Simulation summary

Experiment gives K2Se (antifluorite, Fm-3m) at ambient pressure a = 7.692 Å. Experiment gives K2Se (cubic, Fm-3m) at ambient pressure a density of 2.29 g/cm³ (298 K). When antifluorite K2Se in Fm-3m (at 1 GPa) is calculated with DFT (PBEsol), the lattice constant a is 7.474 Å, the mass density is 2.501 g/cc, the average distance from each atom to its closest neighbor is 3.236 Å, the shortest K–X distance (X in the first shell) is 3.236 Å, the longest K bond length in the first coordination shell is 3.236 Å and the volume strain εV is -4.968 %.

When Al2PAs in P3m1 is calculated with PET-OMAD-S (machine-learned potential), the modulus of rigidity (Hill average) is 37.78 GPa, the aggregate Young's modulus Y (VRH) is 96.89 GPa, the C11 is 130.2 GPa, the C12 is 55.09 GPa, the C13 is 37.25 GPa and the C33 is 147.9 GPa.

When CrPS3 in P31m is calculated with r2SCAN meta-GGA, the formation energy from the elements is -0.58 eV/atom.

We ran DFT (PBE) on a (11-20) film of ZnSiCS (about 8 Å thick (on the ordered crystal's own axes)) and found that its theoretical lowest direct band-gap energy E_dir is 0.980 eV.

When Al4GaInP4As2 in C2 is calculated with DFT (PBEsol), the directionally averaged hole effective mass (harmonic mean) is 0.261 mₑ, the modulus of rigidity (Hill average) is 41.39 GPa, the aggregate Young's modulus Y (VRH) is 105.5 GPa, the max. Γ phonon freq. (computed cell) is 420.5 cm^-1, the alloy formation enthalpy from the Imm2 parent compounds GaAl2P2As and InAl2P2As is 0.872 meV per atom and the ν (Hill average) is 0.275.

We ran r2SCAN meta-GGA on Mg3Tm in P63/mmc (remark: 4f moments left out) and found that its total magnetic moment per atom is 0.00 μ_B/atom.

When HgMgSe2 in P3m1 is calculated with DFT (PBE), the average electron effective mass is 0.05 mₑ.

We ran r2SCAN meta-GGA on Ni2Co15Y2 in R-3m and found that its maximum magnetic moment on an individual atom is 1.91 μ_B, its saturation magnetization is 1.29 T and its modulus of the electron spin polarization P(EF) is 65 %.

When AlCuZr in Imma is calculated with r2SCAN meta-GGA, the maximum magnetic moment on an individual atom is 0.60 μ_B, the saturation magnetization is 0.25 T, the modulus of the electron spin polarization P(EF) is 3 % and the ferromagnetic stabilization energy relative to the lowest competing magnetic order is 28 meV per magnetic atom.

In experiments on unstrained GaAs (zincblende, F-43m), the band gap is 1.42 eV (300 K, spectroscopic ellipsometry). When GaAs (gallium arsenide) ((111) biaxial strain, ε = -1.5%) is calculated with PW91, the theoretical lowest direct band-gap energy E_dir is 0.411 eV.

We ran r2SCAN meta-GGA on CsRb2LuF6 in P21 (remark: without LO-TO splitting) and found that its highest optical phonon frequency at Γ is 478 cm^-1.

We ran EAM (force field) on alpha-magnesium ((0001) biaxial strain, ε = +0.5%) and found that its lowest zone-centre optic mode frequency (negative when imaginary) is 113.3 cm^-1.

When CoSBr in Pmmn is calculated with r2SCAN+rVV10, the total magnetic moment per atom is 0.00 μ_B/atom.

We ran DFT (PBEsol) on Nb3CN in R3m (constrained to the Zr3CN lattice) and found that its average distance from each atom to its closest neighbor is 2.241 Å and its average first-shell bond length around the Nb site is 2.279 Å.

We ran DFT-LDA on delafossite CuGaO2 in R-3m (+1% biaxial strain in the (0001) plane) and found that its energy relative to the unstrained structure is 0.984 meV per atom.

We ran DFT (PBEsol) on InBN2 in P-4m2 and found that its atomic volume is 9.9 Å³/atom.

When ZrTi2NbN4 in P4mm is calculated with r2SCAN meta-GGA, the formation energy from the elements is -1.70 eV/atom.

We ran r2SCAN meta-GGA on CoMnP2 in Pmc21 and found that its total magnetic moment per atom is 0.00 μ_B/atom.

When Zn4Hg4S4TeSe3 in P3m1 is calculated with MACE-MPA-0 (machine-learned potential), the bulk elastic modulus is 50 GPa.

When BaO2 (I4/mmm) at ambient pressure is measured, the volume is 16.52 Å³/atom (diffraction). We ran DFT (PBEsol) on CaC2-type barium peroxide (P = 10 GPa) and found that its atomic volume is 14.5 Å³/atom.

When CaNaAs in Pnma is calculated with r2SCAN+rVV10, the shear modulus of elasticity is 29 GPa and the E is 71 GPa.

Experiment gives Sb2O3 (Fd-3m) a volume of 17.17 Å³/atom (diffraction). We ran r2SCAN+rVV10 on Sb2O3 in P21/m and found that its atomic volume is 19.8 Å³/atom.

We ran revPBE on α-boron suboxide and found that its theoretical lowest direct band-gap energy E_dir is 1.901 eV.

When RuPo2 in P-31m is calculated with HSE06 hybrid DFT, the theoretical smallest direct gap is 0.62 eV.

We ran r2SCAN+U on GeVO3 in R3c and found that its mass density is 5.65 g/cc and its density of states at the Fermi energy is 0.248 per eV per atom.

Experimentally, ZrO2 (tetragonal (Y-TZP), P42/nmc) at ambient pressure has a thermal conductivity of 3 W/(m K) (ceramic, yttria-stabilised). Experimentally, ZrO2 (tetragonal, P42/nmc) at ambient pressure has a thermal conductivity of 2.5 W/(m K) (ceramic, 293 K, Y2O3-stabilised (Y-TZP)). When ZrO2 in P42/nmc (at 5 GPa) is calculated with DFT (PBEsol), the lowest zone-centre optic mode frequency (negative when imaginary) is 142.7 cm^-1, the average κL at 300 K is 7.863 W m-1 K-1, the in-plane (⊥ c) lattice thermal conductivity at 300 K is 8.769 W m-1 K-1, the lattice thermal conductivity parallel to c (300 K) is 6.050 W m-1 K-1 and the isotopically pure lattice thermal conductivity κ_pure at 300 K, averaged over x, y and z is 7.904 W m-1 K-1.

We ran PBEsol+DMFT at 600 K with U = 5.2 eV, paramagnetic on CsVCl3 (cesium vanadium trichloride) in P63/mmc (u: 5.2, double counting: following, kelvin: 600) and found that its Eg (DMFT, paramagnetic) is 2.3 eV, its largest dynamically screened local magnetic moment along a single axis in the paramagnetic phase (DMFT) is 2.9 μ_B and its largest DMFT instantaneous on-site magnetic moment (z component) is 3.02 μ_B.

We ran PBE+D3(BJ) on a 2D form of 3R-niobium diselenide (N = 4 layers) and found that its energy of cleavage is 0.62 J/m2.

We ran PBEsol on HfO2: polar orthorhombic HfO2 with 4 C and 1 N added, and 3 O removed, in charge state +1, structure 4e99d0 and found that its E − E_initial is 0.04 eV.

When RhH2 in Fm-3m is calculated with DFT (PBEsol), the total magnetic moment per atom is 0.00 μ_B/atom.

We ran r2SCAN meta-GGA on SrCaTl4In2 in I4/mmm and found that its mass density is 8.57 g/cc, its E_hull (compound itself excluded from the hull) is 74 meV per atom, its cohesive energy (E_coh) is 2.44 eV/atom and its density of states at the Fermi energy is 0.52 per eV per atom.

We ran DFT (PBEsol) on B2 PdMg ((001) biaxial strain, ε = +1%) (remark: doubtful) and found that its average Fermi velocity is 6.642 10⁵ m/s and its energy relative to the unstrained structure is -3.192 meV per atom.